First-principles data

- Y-Zn-Al compound YZnAl (P6<sub>3</sub>/mmc, no. 194), (10-10) slab, top layer half a layer of Y, then ZnAl: r²SCAN specific surface energy 1.7 J/m²
- Ba3 C3 Ir1 N3 (P6<sub>3</sub>/m, no. 176), carbon vacancy: DD-RSH-CAM (2+/1+) defect level above the top of the valence band 0.25 eV, (2+/1+) defect level below the bottom of the conduction band 1.24 eV, (1+/0) defect level above the top of the valence band 0.45 eV, (1+/0) defect level below the bottom of the conduction band 1.04 eV, (0/1−) defect level above the top of the valence band 0.72 eV, (0/1−) defect level below the bottom of the conduction band 0.77 eV
- SrYGaTe4 (P4122): r²SCAN density 5.06 g cm⁻³, cohesive energy E<sub>c</sub> 3.75 eV/atom, DOS at the Fermi level 0.063 per eV per atom
- ordered Hg<sub>0.25</sub>Zn<sub>0.75</sub>Te (Pmn2<sub>1</sub>, no. 31): r2SCAN+rVV10 average QTAIM atomic volume of Hg 28.7 Å^3, average QTAIM atomic volume of Zn 16.9 Å^3, average QTAIM atomic volume of Te 39.3 Å^3
- Nb3 Sb2 Te5 (I-43m, no. 217): r²SCAN largest squared electromechanical coupling factor for thickness-shear vibration 0.0 %, largest effective transverse piezoelectric coefficient of a clamped film 0.05 C/m², largest energy harvesting figure of merit e<sub>31</sub>,f²/ε 0 GPa
- Ca2HfO4 (Pbam), holes: r2SCAN+SOC Seebeck coefficient at 900 K and a carrier concentration of 1e+18 cm⁻³ 812 μV/K, Seebeck coefficient at 900 K and a carrier concentration of 1e+19 cm⁻³ 613 μV/K, Seebeck coefficient at 900 K and a carrier concentration of 1e+20 cm⁻³ 415 μV/K, Seebeck coefficient at 900 K and a carrier concentration of 1e+21 cm⁻³ 222 μV/K
- Ba-Ag-Zn-Ga compound BaAgZn<sub>2</sub>Ga (Imm2, no. 44): r²SCAN elastic tensor component C<sub>44</sub> 21.5 GPa, elastic tensor component C<sub>55</sub> 23.3 GPa, elastic tensor component C<sub>66</sub> 9.3 GPa
- silver indium tin sulfide Ag<sub>2</sub>InSnS<sub>4</sub> (Pmn2<sub>1</sub>, no. 31): r2SCAN+rVV10 (remark: metallic, and in good metals electrons carry most of the heat) ratio of bulk modulus to shear modulus 4.37, longitudinal acoustic velocity 3.72 km s⁻¹, shear sound velocity 1.56 km s⁻¹, mean acoustic wave velocity 1.76 km s⁻¹, Debye temperature 180 K, minimum phonon thermal conductivity 0.45 W m-1 K-1
- Ga-Sn compound Ga<sub>2</sub>Sn<sub>3</sub> (I4/mmm, no. 139): r²SCAN (remark: elastically unstable) density 6.95 g cm⁻³
- γ′-GaSe (R-3m), -1.5% biaxial strain in the (0001) plane: TASK computed smallest valence-to-conduction band gap at the same k-point 2.598 eV [measured: unstrained GaSe (P-6m2): smallest direct gap = 2.13 eV (10 K, quoted from Cingolani 1988)]
- R-3m Bi<sub>2</sub>GeTe<sub>4</sub> (0001)/R-3m Bi<sub>2</sub>Te<sub>3</sub> (0001) interface: r2SCAN+rVV10 work of separation 0.315 J/m², shortest film–substrate distance 3.93 angstrom, interface dipole (ID) 0.0580 eV
- Sc-Hf-Co-Cu compound ScHfCoCu (F-43m, no. 216): r²SCAN atomic volume 16 Å^3/atom